tetragonal TlCu₂Se₂(105) slab (space group I4/mmm, tetragonal) by DFT-r2SCAN -> work function 4.7 eV
tetragonal Sc₃ZrCu₂(103) slab (space group P4/mmm, tetragonal) by DFT-r2SCAN -> work function 3.7 eV
hcp zirconium(0001) slab by DFT-r2SCAN -> work function 4.2 eV; vs measured: Zr (P63/mmc): work function 4.05 eV (photoelectric measurement)
monoclinic ordered Hf₀.₅Zr₀.₅S₁.₂₅Te₀.₇₅ (space group Pm, monoclinic), 2D sheet, 2-layer-thick film by rVV10 (remark: doubtful) -> work function 5.2 eV
Cu₂MnAl Heusler alloy(100) slab, outermost layer 2 Cu, subsurface MnAl by DFT-r2SCAN -> work function 4.4 eV
Sc5As4Se (space group I4/m), (110) surface, 12.1 Å film by DFT (LDA) -> work function 4.0 eV
tetragonal YZrSb(101) slab (space group I4/mmm, tetragonal), outermost layer half a layer of Y, subsurface Sb by r2SCAN+rVV10 -> work function 3.7 eV
rhombohedral Mg₂Ni₃Ga(101̄1) slab (space group R3̄m, rhombohedral), outermost layer Ni₂Ga, subsurface Mg by DFT-r2SCAN -> work function 4.8 eV